Simulation summary

zircon ScVO4, temperature: 1200; PET-MAD corrected by r2SCAN, by classical dynamics at 300 K; linear thermal expansivity at 300 K by molecular dynamics using an interatomic potential corrected by density functional theory: 8.2 ppm/K
SbBrF2 (Ama2); HSE06; theoretical Eg: 4.3 eV
MoO2Br2 (Fmm2); optB86b-vdW; formation enthalpy: -1.4 eV/atom; vs measured: MoO2Br2 (phase not stated): formation enthalpy -150.4 kcal/mol (298 K)
Ti4Re3Al (Im-3m); isotropic Eliashberg theory in PBEsol; isotropic Migdal–Eliashberg critical temperature: 2.4 K
antifluorite Na2Se (Fm-3m); HSE06; theoretical Eg: 3.0 eV
CdSb2S3I2 (C2/m); HSE06; theoretical Eg: 1.8 eV
Rb2PtC2 (P-3m1); PBEsol (remark: without LO-TO splitting); top zone-centre optical mode: 1791 cm⁻¹; vs measured: highest zone-centre phonon 1833 cm⁻¹ (powder, Raman)
LiBaVO4 (Cc); r2SCAN; atomic volume: 15 Å3/atom